Computed values

Q: What does r2SCAN+U+rVV10 give for TiICl₂ in P1̄?
A: The average electron effective mass is 5.80 mₑ.

Q: What does r2SCAN give for Sc3CuC4 in Immm?
A: The mean Bader charge on scandium atoms is 1.66 e, the mean Bader charge on copper atoms is -0.01 e and the mean Bader charge on carbon atoms is -1.24 e.

Q: What does r2SCAN give for K3Tl2AcO6 in C2/m?
A: The electron density-of-states effective mass is 0.37 mₑ, the effective density of states for electrons at T = 300 K is 5.6e+18 per cm³, the energy separation to the next conduction band is 1.73 eV, the mh* is 3.8 mₑ, the valence-band density-of-states effective mass is 6.3 mₑ and the effective density of states at the valence band edge at 300 K is 4e+20 per cm³.

Task: estimate the r2SCAN with HSE06 band edges result for a Hf antisite on the Sr site in tetragonal SrHfO₃ (remark: The perfect crystal gains by a distortion that a defect or a carrier set off in another calculation, so it is probably unstable at 0 K, and these numbers are for the undistorted form).
Answer: charge-state transition level (+1/+2) referenced to the VBM 4.83 eV, charge-state transition level (0/+1) referenced to the VBM 5.25 eV, donor ionization energy (0/+1) 0.47 eV, acceptor ionization energy (-1/0) 5.30 eV and charge-state transition level (-1/0) under the CBM 0.42 eV

Task: estimate the r2SCAN+U result for In₃MoO₆ in P1.
Answer: V/N 13.1 Å^3/atom

Task: estimate the r2SCAN+rVV10 result for a film of Ti₂O(0001) on CaMg₂As₂(0001).
Answer: shortest film–substrate distance 2.68 Å and interfacial dipole energy 2.25 eV

Task: estimate the r2SCAN result for DyNiAl2 in Cmcm.
Answer: C44 68.0 GPa, C55 105 GPa and C66 56.3 GPa

Q: What does r2SCAN+rVV10 give for SiCaOxNy glass (Si:Ca = 62:38, O:N = 78:22) (remark: a learned potential made the glass)?
A: The high-frequency dielectric constant is 2.85 and the static dielectric constant is 8.48.

Task: estimate the HSE06 result for ScAu4Zn in P-1.
Answer: DOS near EF (about ±0.4 eV) 0.317 states/eV per atom

Task: estimate the r2SCAN+rVV10 result for a film of RhSi(100) on Si₂CN₄(100).
Answer: shortest film–substrate distance 1.76 Å and interfacial dipole energy -0.79 eV

Task: estimate the r2SCAN+rVV10 result for LaSbTe in P4/nmm.
Answer: distance between nearest antimony atoms 3.11 Å and La–Te nearest-neighbor distance 3.24 Å

Task: estimate the r2SCAN result for ScNb2C3 in Pnma.
Answer: volume-normalised absorption cross-section of a small spherical particle in water over 400–700 nm 11 μm²/μm³ and volume-normalised absorption cross-section of a small spherical particle in water over 700–1350 nm 9.0 μm²/μm³

Task: estimate the r2SCAN result for Ta3WMo4 in P4/mmm.
Answer: ΔHf -0.17 eV per atom

Task: estimate the r2SCAN result for Y₅CuIn₄ in P4/mmm.
Answer: bulk modulus B0 64 GPa

Q: What does N12 give for CoSnSb in F4̄3m?
A: The V/N is 19.2 Å^3/atom.

Task: estimate the r2SCAN result for SrNi₂Ge in P6₃/mmc.
Answer: main component Vzz of the EFG tensor at Sr -9.36 ×10²¹ V/m², electric field gradient asymmetry η at the strontium nucleus 0.00, magnitude of e²qQ/h at the Sr site 69.0 MHz, highest zero-field quadrupole resonance frequency of the Sr nuclei 11.5 MHz, main component Vzz of the EFG tensor at Ni 3.71 ×10²¹ V/m² and electric field gradient asymmetry η at the nickel nucleus 0.00

Task: estimate the HSE06 result for a neutral N-site vacancy (next to 6 Ta) in Ta₂MoN₃ in P6̄m2 (24-atom supercell, referenced to the pure elements) (remark: doubtful: it includes the strain energy of another functional's geometry).
Answer: formation enthalpy 4.45 eV

Task: estimate the r2SCAN+U shifted to the HSE06 gap result for Co₂ZrGe₄O₁₂ in P4/nbm.
Answer: long-wavelength limit of the optical refractive index n∞ 1.88, high-frequency dielectric constant 3.54, 589 nm refractive index 1.91, birefringence Δn at long wavelengths 0.002, birefringence (λ = 589 nm) 0.002 and Abbe's number 41

Q: What does HSE06 give for substitutional Ga on the Si site (5-fold site) in ordered LaPt₂Sn₀.₅Si₁.₅ in C222 (substituted fraction x = 1/9)?
A: The DOS near EF (about ±0.4 eV) is 0.354 states/eV per atom.

Q: What does r2SCAN+rVV10 give for a film of HoMg(100) on Sb₂Se₃(100)?
A: The shortest film–substrate distance is 2.68 Å and the interfacial dipole energy is -1.55 eV.

Q: What does r2SCAN and HSE06 give for Gd2Cu(SO4)2(TeO3)2 in P-1?
A: The frequency ω of the strongest infrared-active mode is 1187 1/cm, the integrated intensity of the strongest infrared absorption band is 2395 km/mol, the total infrared absorption intensity is 14897 km/mol and the largest ωLO among the polar modes is 1249 1/cm.

Q: What does r2SCAN give for AcPt₂Pb in Pmma?
A: The free-carrier plasma energy without interband screening is 3.99 eV, the minimum Drude plasma frequency over polarization directions is 2.60 eV, the lowest plasmon energy is 12.25 eV, the negative of the ratio of the real to the imaginary part of the permittivity at 633 nm is 0.16, the solar-weighted absorptance of an optically thick sample is 43 % and the VLT (10 nm film) is 27 %.

Task: estimate the r2SCAN+U result for Hg₃MoSe₂F₆ in P1̄.
Answer: Mo–F nearest-neighbor distance 1.94 Å and Hg–Se nearest-neighbor distance 2.50 Å

Q: What does r2SCAN give for ordered ZnGe₀.₅Si₀.₅As₂ in I4̄2m?
A: The Zn-projected ⟨ωph⟩ is 160 1/cm, the Ge-projected ⟨ωph⟩ is 183 1/cm, the Si-projected ⟨ωph⟩ is 325 1/cm and the As-projected ⟨ωph⟩ is 181 1/cm.

Q: What does r2SCAN+rVV10 shifted to the HSE06 gap give for C₁₀H₁₈P₂Sn in C2/c?
A: The 589 nm index of refraction with vibration direction approximately normal to (100) is 1.93, the RI at 589 nm (9° from the c axis) is 2.09 and the index of refraction along b at a wavelength of 589 nm is 2.17.

Q: What does r2SCAN+rVV10 give for La₆BiAs₂S₃ in C2/m?
A: The imaginary part of the interband dielectric function at 3 eV is 6.5 and the imaginary part of the interband dielectric function at 5 eV is 7.0.

Q: What does r2SCAN+rVV10 give for ordered W₀.₇₅Mo₀.₂₅Te₁.₅Se₀.₅ in P6̄m2 (evaluated at temperature T = 600 K)?
A: The lattice thermal conductivity (kL) is 10 W/(m K), the isotopically pure κph is 11 W/(m K), the phonon thermal conductivity for a grain size of 100 nm is 6.2 W/(m K), the phonon thermal diffusivity is 6.2 mm²/s, the heat capacity at constant volume (Cv) is 1.68 MJ/(m³ K) and the Cv-weighted anharmonic phonon linewidth as % of frequency is 0.71.

Task: estimate the r2SCAN result for LaRhGa3 in Cmcm.
Answer: V/N 19.4 Å^3/atom

Q: What does r2SCAN+DMFT at 600 K with a fixed double counting give for La2CoSi in R3m?
A: The magnetic-ion character at the poorer band edge in DMFT, set to 0 if gapless or if a wide band determines the gap is 0.00 %.

Task: estimate the r2SCAN result for Ti on Ga's site in amorphous Ga2O3 (mean over sites, Fermi level at the valence band's top, against ω-Ti and α-Ga) (remark: the same calculation in HSE06 failed its lab check; a learned potential made the glass; only 3 of 6 sites gave a value).
Answer: ΔHf of the defect, charge state 0 -2.35 eV

Q: What does rSCAN give for ordered Cd₀.₇₅Hg₀.₂₅SbAs₀.₂₅P₀.₇₅ in Cm?
A: The DOS near EF (about ±0.4 eV) is 0.367 states/eV per atom.

Q: What does PBEsol give for HgTe in F-43m?
A: The G_Hill is 13.79 GPa, the isotropic Young's modulus in the Voigt–Reuss–Hill (VRH) scheme is 37.32 GPa, the elastic constant C11 is 52.61 GPa, the elastic constant C12 is 37.27 GPa, the elastic constant C44 is 20.42 GPa and the isotropic Poisson ratio (VRH) is 0.353.
As measured, HgTe (F-43m) has a shear modulus of 14.7 GPa, a Young's modulus of 39.4 GPa (290 K, Hill average from single-crystal stiffnesses), a C11 of 54.8 GPa (zincblende, 290 K), a C12 of 36.76 GPa (single crystal, 290 K, ultrasonic), a C44 of 20.4 GPa (single crystal, 290 K) and a Poisson's ratio of 0.344 (isotropic average of measured elastic constants).